Crystal & Symmetry & System & Functional & Remark & Result & experimental value \\
\hline
cobalt-boron-carbon metallic glass (74 at.% Co, 19 at.% B and 7 at.% C) & - & - & DFT-r2SCAN & a learned potential made the glass & phonon contribution to the entropy at 300 K 2.84 k_B per atom; zero point energy EZP 53.0 meV per atom & - \\
amorphous Zr50N40W10 & - & - & DFT-r2SCAN & a learned potential made the glass; some cells are partly ordered & phonon contribution to the entropy at 300 K 2.93 k_B per atom; zero point energy EZP 52.9 meV per atom & - \\
Cr1 Ir6 Mn3 Nb2 & #12 & - & PBEsol+DMFT & - & coefficient of the T-linear term in the electronic heat capacity 100.48 mJ/(mol K²) & - \\
double perovskite Sr2CaReO6 & - & - & DFT-r2SCAN & - & energy above the convex hull 0.0 meV per atom; E_coh 5.78 eV/atom; density of states at the Fermi level 0.12 per eV per atom; γ_bare 2.8 mJ/(mol K²); ρ_calc 6.01 g/cm³; ΔEf with SOC -2.754 eV/atom & - \\
C8H16Au2N8Zn & C2/m & - & r²SCAN+rVV10 & - & constant-volume heat capacity (Cv, 50 K) 112 J/(mol K); constant-volume heat capacity (Cv, 100 K) 196 J/(mol K); constant-volume heat capacity (Cv, 200 K) 312 J/(mol K); constant-volume heat capacity (Cv, 298 K) 392 J/(mol K); constant-volume heat capacity (Cv, 600 K) 556 J/(mol K); constant-volume heat capacity (Cv, 1000 K) 679 J/(mol K) & - \\
Al2 Rh1 Sc6 & #189 & - & DFT-r2SCAN & - & energy above the convex hull 40 meV per atom; E_coh 4.55 eV/atom; density of states at the Fermi level 0.76 per eV per atom; γ_bare 16.11 mJ/(mol K²); ρ_calc 3.67 g/cm³ & - \\
YF3 & P63/m & - & DFT-r2SCAN & - & constant-volume heat capacity (Cv, 50 K) 9.2 J/(mol K); constant-volume heat capacity (Cv, 100 K) 34.8 J/(mol K); constant-volume heat capacity (Cv, 200 K) 70.8 J/(mol K); constant-volume heat capacity (Cv, 298 K) 84.8 J/(mol K); constant-volume heat capacity (Cv, 600 K) 95.6 J/(mol K); constant-volume heat capacity (Cv, 1000 K) 98.4 J/(mol K) & YF3 (Pnma): heat capacity 86.9 J/(mol K) (298 K) \\
alpha-PbO2-type MgF2 & - & - & first-order quasi-harmonic phonons in HSE06 (with r²SCAN's k-mesh correction) & - & B_Reuss at 300 K from HSE06 92.1 GPa; coefficient of linear thermal expansion αL at 300 K, averaged over directions (HSE06 hybrid functional) 12.0 ppm/°C; HSE06 Grüneisen parameter γ at 300 K 1.10; constant-pressure heat capacity Cp at 300 K (HSE06) 61.8 J/(mol K); HSE06 thermal pressure coefficient at 300 K 3.39 MPa/K; HSE06 equilibrium volume at 300 K with phonon contributions 11.01 Å^3/atom & bulk modulus 69 GPa (α-PbO2 type); MgF2 (P42/mnm): Grüneisen parameter 1.21 (298 K), heat capacity 61.59 J/(mol K) (298.15 K, evaluated compilation), volume 10.88 Å³/atom (diffraction); MgF2 (rutile, P42/mnm): linear thermal expansion coefficient 11 10⁻⁶/K \\
Al1 As3 In2 & #119 & - & r²SCAN+rVV10 & - & constant-volume heat capacity (Cv, 50 K) 46.8 J/(mol K); constant-volume heat capacity (Cv, 100 K) 90.6 J/(mol K); constant-volume heat capacity (Cv, 200 K) 127.8 J/(mol K); constant-volume heat capacity (Cv, 298 K) 139.2 J/(mol K); constant-volume heat capacity (Cv, 600 K) 147.0 J/(mol K); constant-volume heat capacity (Cv, 1000 K) 148.8 J/(mol K) & - \\
Co5 Te6 & #148 & - & PBEsol+DMFT & - & coefficient of the T-linear term in the electronic heat capacity 29.24 mJ/(mol K²) & - \\
Au1 Nb6 V1 & #65 & - & DFT-r2SCAN & - & energy above the convex hull 63 meV per atom; E_coh 5.86 eV/atom; density of states at the Fermi level 0.90 per eV per atom; γ_bare 16.88 mJ/(mol K²); ρ_calc 9.67 g/cm³; ΔEf with SOC -0.040 eV/atom & - \\
FeRu4Al3 & P4/mmm & - & DFT-r2SCAN & - & energy above the convex hull 0.0 meV per atom; E_coh 5.64 eV/atom; density of states at the Fermi level 0.63 per eV per atom; γ_bare 11.84 mJ/(mol K²); ρ_calc 8.55 g/cm³ & - \\
Ca2 Pd1 Pt1 & #225 & - & PET-OMAD-S (machine-learned potential) & - & minimum optical phonon frequency ω_min at the Γ point (imaginary modes negative) 70.95 cm⁻¹; average linear CTE at 300 K 17.59 ppm/°C; Grüneisen γ(300 K) 1.835; heat capacity Cp at 300 K 98.84 J/(mol K); entropy at 298.15 K 169.68 J/(mol K) & - \\
Hf1 Mn3 Ta2 & #123 & (110) surface plane, 4.3 Å film & PBEsol+DMFT & - & coefficient of the T-linear term in the electronic heat capacity 75.84 mJ/(mol K²) & - \\
Al2 La1 Ni4 Y2 & #12 & - & DFT-r2SCAN & - & energy above the convex hull 0.0 meV per atom; E_coh 4.74 eV/atom; density of states at the Fermi level 0.67 per eV per atom; γ_bare 14.31 mJ/(mol K²); ρ_calc 6.01 g/cm³ & - \\
La1 Se4 Y3 & #221 & - & PET-OMAD-S (machine-learned potential) & - & average linear CTE at 300 K 14.87 ppm/°C; Grüneisen γ(300 K) 2.222; heat capacity Cp at 300 K 197.44 J/(mol K); entropy at 298.15 K 302.56 J/(mol K) & - \\